C$_{15}$H$_{17}$N$_3$O$_4$ (P$\bar{1}$) / r²SCAN+rVV10 / mean electron mass: 12.00 m_e
CuGaCl$_4$ (Pna2$_1$) / DFT (r2SCAN) / volume: 25 Å³/atom; vs measured: CuGaCl4 (P-42c): volume 24.90 Å³/atom (288 K, diffraction)
Sc$_3$RhPt$_2$Ga$_3$ (P$\bar{6}$2m) / DFT (r2SCAN) / plasma frequency: 3.27 eV / rms Fermi velocity: 3.18 ×10⁵ m/s / resistivity times mean free path: 17.1 ×10⁻¹⁶ Ω m² / lowest plasma frequency: 3.27 eV / highest plasma frequency: 3.28 eV / resistivity times mean free path along best axis: 14.5 ×10⁻¹⁶ Ω m²
Rb$_4$Ru$_2$OCl$_{10}$ (I4/mmm) / r²SCAN+rVV10 / net moment: 0.0 μB/atom
K2LiCoF6 (Immm) / r²SCAN+U / bulk modulus: 56 GPa
CuMg4Al9Si9O36 (P2) / DFT (r2SCAN) / energy of formation: -3.1 eV/atom
Eu$_3$In$_2$P$_4$ (Pnnm) / r²SCAN+rVV10 / nearest neighbours (In–P): 2.57 Å / nearest neighbours (Eu–P): 2.92 Å
Pb$_2$CdO$_2$I$_2$ (C2/m) / optPBE-vdW / hole mass (harmonic mean over directions): 1.246 m_e
Mg$_2$TeS (P3m1) / r²SCAN and r²SCAN+rVV10 (remark: signs depend on the cell's orientation) / ions' part of the Pockels coefficient (r33): -2.54 pm/V / ions' part of the Pockels coefficient (r13): 0.03 pm/V / ions' part of the Pockels coefficient (r22): 0.05 pm/V / ions' part of the Pockels coefficient (r51): 0.37 pm/V
La$_3$Co$_3$Al (Cmcm) / DFT (r2SCAN) / mean Bader charge (La): 1.06 e / mean Bader charge (Co): -1.18 e / mean Bader charge (Al): 0.36 e
Im-3m Na(110) on Pm-3n Mo3Ge(110), fit 3 / r²SCAN+rVV10 / work of separation: 1.44 J/m² / shortest distance across: 3.06 Å / contact potential: -1.08 eV
CaU$_2$O$_7$ (R$\bar{3}$m) / DFT (r2SCAN) / electron density of states mass: 14 m_e / effective density of conduction states at 300 K: 1.3e+21 per cm³ / distance to the next conduction band: 0.00 eV / hole mass: 2.5 m_e / hole density of states mass: 9.7 m_e / effective density of valence states at 300 K: 7.6e+20 per cm³
NbSe$_2$Cl$_2$, two-dimensional crystal, uniaxial ΔL/L$_0$ = -1% along the in-plane direction orthogonal to a shortest lattice vector / HLE17 / calculated band gap: 1.4 eV
MgAlF5 (P212121) / DFT (r2SCAN) / energy above hull: 53 meV/atom / cohesive energy: 5.19 eV/atom / density: 3.29 g/cm³
NaDyS$_2$ (R$\bar{3}$m), temperature: 300 K / DFT (r2SCAN) / median speed (heat carriers along the best direction): 1.7 km/s / median lifetime (heat carriers along the best direction): 8.2 ps
Zr$_4$S$_5$Se$_2$Te (P3m1), at 2 GPa / r²SCAN+D3(BJ) / lattice constant a: 3.604 Å / lattice constant c: 24.56 Å / density: 4.874 g/cm³ / mean distance to the nearest neighbour: 2.626 Å / shortest distance from Se to its first shell of neighbours: 2.678 Å / longest distance from Se to its first shell of neighbours: 2.678 Å
HfSi$_2$GeSe$_8$ (Cmm2) / DFT (r2SCAN) / density: 5.628 g/cm³ / mean distance to the nearest neighbour: 2.464 Å / lattice constant a: 8.514 Å / lattice constant b: 8.612 Å / lattice constant c: 7.557 Å
Cd$_2$SeTe (Cm), substitutional P on the Se site (site 4 of 4), site fraction 1/8 / DFT (r2SCAN) / lattice constant a: 30.43 Å / lattice constant b: 4.440 Å / lattice constant c: 7.754 Å / mean distance from the doped site to its 4 nearest neighbours: 2.517 Å / change in volume per atom: -0.932 %
ilmenite-type MgGeO$_3$, native Mg interstitial / r²SCAN with HSE06 band edges / unpaired electrons (charge +2): 0.00 / unpaired electrons (charge +1): 1 / unpaired electrons (charge 0): 0.00
LiCaAs (P$\bar{6}$m2) / PET-MAD-S 1.6 (machine-learned potential) / energy of formation: -1.1 eV/atom
TeS$_2$ (Pbcn) / r²SCAN+rVV10 (remark: elastically unstable) / elastic constant (C44): -16.7 GPa / elastic constant (C55): 2.9 GPa / elastic constant (C66): 7.7 GPa
ilmenite MgSnO$_3$, O vacancy / r²SCAN with HSE06 band edges (remark: further charges may be stable) / transition level above valence band (+2/+1): 2.44 eV / transition level below conduction band (+2/+1): 2.07 eV / transition level above valence band (+1/0): 2.79 eV / transition level below conduction band (+1/0): 1.73 eV
Li$_3$Zn$_2$PtO$_6$ (C2/m) / DFT (r2SCAN) / magnetisation: 0.10 T / spin polarisation at Fermi level: -81 %
Rb$_3$Nb$_2$AsSe$_{11}$ (Cc) / r²SCANh / energy of formation: -0.9 eV/atom
GaAl$_3$P$_4$ (P$\bar{4}$3m) / DFT (r2SCAN) / Frohlich binding (hole): 20 meV / Frohlich binding (electron): 20 meV
Co$_6$RhIr (P$\bar{6}$m2) / DFT (r2SCAN) / energy of formation: 0.0 eV/atom
Pt$_2$Pd$_2$Sn (C2/m) / PET-OMat-S (machine-learned potential) / lowest optical phonon at the zone centre (negative if imaginary): 87.12 cm⁻¹
Mg2SeS (R-3m), Co on Mg's site / r²SCAN with HSE06 band edges / zero phonon line (hole capture at charge -1): 1.89 eV / relaxation energy (hole capture at charge -1): 0.54 eV / mean phonon energy (hole capture at charge -1): 27 meV / lower bound on the Huang Rhys factor (hole capture at charge -1): 20.1 / classical barrier to nonradiative capture (hole capture at charge -1): 0.84 eV / emission peak if radiative (hole capture at charge -1): 1.35 eV
ZnMnFe$_4$O$_8$ (F$\bar{4}$3m) / r²SCAN+U / energy of formation: -1.8 eV/atom
non-crystalline Hf$_{22.1}$Lu$_{13.5}$O$_{64.4}$ / r²SCAN+rVV10 (remark: a learned potential made the glass) / density: 9.438 g/cm³ / Young's modulus: 138 GPa / mean coordination of the cations: 6.33 / mean bond length: 2.161 Å / formation energy: -3.75 eV/atom
Y2Pt2O5 (P42/m) / DFT (r2SCAN) / energy of formation: -2.4 eV/atom
rhombohedral Ge$_4$As$_2$Te$_7$(0001) on a monazite NdPO$_4$(001) substrate / r²SCAN+rVV10 / work of separation: 0.32 J/m² / shortest distance across: 3.04 Å